Calculated properties

crystal & space group & case & method & result & experiment \\
\hline
AlN & - & at 8 GPa & PBEsol & bulk modulus 232 GPa & AlN (wurtzite, P63mc) at ambient pressure: bulk modulus 202 GPa \\
NaIn$_{2}$ & P6$_{3}$/mmc & - & PET-MAD-S 1.6 (machine-learned potential) & formation energy -0.25 eV per atom & - \\
MgGeN$_{2}$ & R3m & - & HSE06@PBE & theoretical smallest direct gap 1.451 eV & MgGeN2 (Pna21): band gap 4.28 eV (film, optical transmittance) \\
RhTe2 & Pa-3 & - & PBEsol & density of states within about 0.4 eV of the Fermi level 0.616 states/eV per atom; shear modulus (Hill average) 57.43 GPa; Young's modulus (Hill average) 147.5 GPa; elastic constant C11 209.8 GPa; elastic constant C12 65.56 GPa; elastic constant C44 49.28 GPa & - \\
Ti$_{2}$VC$_{3}$ & I4/mmm & - & PET-MAD-S 1.6 (machine-learned potential) & lowest optical phonon at the zone centre (negative if imaginary) 209.1 cm⁻¹ & - \\
Cs2GeCl4 & Fmm2 & - & r2SCAN+rVV10 & static dielectric constant 11.7 & - \\
PbCu$_{2}$O$_{2}$ & C2/c & - & r2SCAN+rVV10 & density 8.31 g/cm³; energy above competing phases 14 meV/atom; cohesive energy 4.22 eV/atom & - \\
hcp Au & - & +0.5% biaxial strain in the (11-20) plane & PBE & lowest optical phonon at the zone centre (negative if imaginary) 34.76 cm⁻¹ & - \\